| crystal | symmetry | case | functional | remark | net magnetization [μB per atom] | measured |
|---|---|---|---|---|---|---|
| Al1 Mn1 Ni4 | C2/m, No. 12 | - | DFT (r2SCAN) | - | 0.00 | - |
| YbPd5Ga2 | I4/mmm | - | DFT (r2SCAN) | - | 0.00 | - |
| O4 Sn3 | Pca2_1, No. 29 | - | r²SCAN+rVV10 | - | 0.00 | - |
| Al2 Mn1 | C2/c, No. 15 | - | DFT (r2SCAN) | - | 0.00 | - |
| Fe1 Ni2 S3 | P6_3/mcm, No. 193 | - | DFT (r2SCAN) | - | 0.00 | - |
| Br6 Cs2 Fe1 Pb1 | Immm, No. 71 | - | r²SCAN+U+rVV10 | - | 0.00 | - |
| Ag3 Mn1 Sc3 Se8 | R-3m, No. 166 | - | DFT (r2SCAN) | - | 0.00 | - |
| Al1 Co5 | C2/m, No. 12 | - | DFT (r2SCAN) | - | 1.49 | - |
| Cr1 Mn5 Ru2 | C2, No. 5 | - | DFT (r2SCAN) | - | 0.00 | - |
| As2 Sr1 | P2_1/c, No. 14 | - | r²SCAN+rVV10 | - | 0.00 | - |
| Fe2 Y6 Zn1 | Immm, No. 71 | - | DFT (r2SCAN) | - | 0.00 | - |
| L10 PtFe | P4/mmm | +1.6% biaxial strain in the (001) plane | r²SCAN+rVV10 | not the ground state | 0.00 | unstrained PtFe (P4/mmm): net moment 1.7 μB/atom |
| Be1 Br2 I4 Rb2 Sr1 | Cmc2_1, No. 36 | - | DFT (r2SCAN) | - | 0.00 | - |
| Cr3 Ga5 Sr1 | P-3m1, No. 164 | - | DFT (r2SCAN) | - | 0.00 | - |
| Br9 Cl6 H2 I1 Mg9 O2 S24 W12 | P3, No. 143 | - | DFT (r2SCAN) | - | 0.00 | - |
| jeppeite (K2Ti6O13) | - | - | HSEsol | - | 0.00 | - |